{"formula": "MgAl2O4 (spinel, Fd-3m, 56 atoms per cell, inversion 0.00)", "source": "experimental", "volume of the unit cell": "527.6 Å³, or 9.42 Å³ per atom"}
{"formula": "TmMgGa (P-62m, Z = 3)", "source": "experimental", "volume of the unit cell": "195.8 Å³, or 21.75 Å³ per atom"}
{"formula": "BaNaCaCe2C4O12F (P63/mmc, Z = 2, diffraction)", "source": "experimental", "volume of the unit cell": "518.4 Å³, or 11.78 Å³ per atom"}
{"formula": "GdN (Fm-3m, 8 atoms per cell)", "source": "experimental", "volume of the unit cell": "123.1 Å³, or 15.38 Å³ per atom"}
{"formula": "Sr3NbGa3(SiO7)2 (P321, Z = 1, single crystal, single-crystal X-ray diffraction)", "source": "experimental", "volume of the unit cell": "301.8 Å³, or 13.12 Å³ per atom"}
{"formula": "K2TiCl6 (cubic, Fm-3m, 36 atoms per cell)", "source": "experimental", "volume of the unit cell": "935.4 Å³, or 25.98 Å³ per atom"}
{"formula": "Ba5Ru2O10 (P63/mmc, 34 atoms per cell, 293 K, diffraction)", "source": "experimental", "volume of the unit cell": "554.7 Å³, or 16.32 Å³ per atom"}
{"formula": "MgTe2O5 (Pbcn, Z = 4, 295 K, diffraction)", "source": "experimental", "volume of the unit cell": "462 Å³, or 14.44 Å³ per atom"}